UPd2Al3 (P6/mmm): theory against experiment

### Plasma energy
| source | value | notes |
|---|---|---|
| r²SCAN | 3.82 eV | calculated |
| r2SCAN, from the Fermi surface | 3.82 eV | calculated |
| experiment | 5.46 eV | Optical reflectivity |

### Band gap
| source | value | notes |
|---|---|---|
| r²SCAN | 0.00 eV | calculated |
| GGA-PBE | 0.00 eV | calculated |
| experiment | 0 eV | a metal, no gap |